- Ti5Al2 (space group C2/m): r²SCAN net magnetic moment μ 0.0 μB/atom
- TlPuO3 (space group Fd-3m): r2SCAN+U net magnetic moment μ 0.6 μB/atom
- Cs2Ba2PuO6 (space group C2/m): r²SCAN net magnetic moment μ 0.2 μB/atom
- TiSe5 (space group Cmcm): r2SCAN+rVV10 net magnetic moment μ 0.0 μB/atom
- OsTiSi (space group #46): r²SCAN net magnetic moment μ 0.0 μB/atom
- Ga3IrNi2Ti3 (space group #189): r²SCAN net magnetic moment μ 0.2 μB/atom
- Cu3TaNbO8 (space group P1): r2SCAN+U net magnetic moment μ 0.0 μB/atom
- TiVS3Se (space group #156): DFT-LDA net magnetic moment μ 0.0 μB/atom
- TcFeO3 (space group #2): r2SCAN+U (remark: the magnetic order is undecided) net magnetic moment μ 0.0 μB/atom
- Ba2SeO5 (space group #42): r²SCAN net magnetic moment μ 0.0 μB/atom
- Al4Ir3Mn (space group #47): r²SCAN net magnetic moment μ 0.4 μB/atom
- Mn2NiO8 (space group P-3), spins up-up-down: DFT-LDA net magnetic moment μ 0.1 μB/atom
- VPdPt14 (space group P4/mmm): r²SCAN net magnetic moment μ 0.0 μB/atom
- Sc5GeS5 (space group C2/m): r2SCAN+rVV10 net magnetic moment μ 0.0 μB/atom
- CoNb2B2 (space group #71): r²SCAN net magnetic moment μ 0.0 μB/atom
- Fe5Ta4Ti (space group #123), -2.4% biaxial strain in the (001) plane: r²SCAN net magnetic moment μ 0.4 μB/atom
- L12 Pt3Er: OFR2 net magnetic moment μ 0.8 μB/atom
- Al6Fe6Hf (space group #71): r²SCAN net magnetic moment μ 0.9 μB/atom
- MnFe2Pt5 (space group Cmmm): r²SCAN net magnetic moment μ 0.0 μB/atom
- Zr2MnIr2CuAl2 (space group P-4m2): r²SCAN net magnetic moment μ 0.0 μB/atom
- copper selenite (space group #12): r2SCAN+U+rVV10 net magnetic moment μ 0.0 μB/atom; vs experiment: CuSeO3 (Pnma): saturation moment per atom 0.14 μB (powder, magnetometry)
- BaHI (space group P4/nmm): r2SCAN+rVV10 net magnetic moment μ 0.0 μB/atom
- YAc2MoO6 (space group P21/c): r2SCAN+U net magnetic moment μ 0.0 μB/atom
- NiCu4S4 (space group #121): r²SCAN net magnetic moment μ 0.0 μB/atom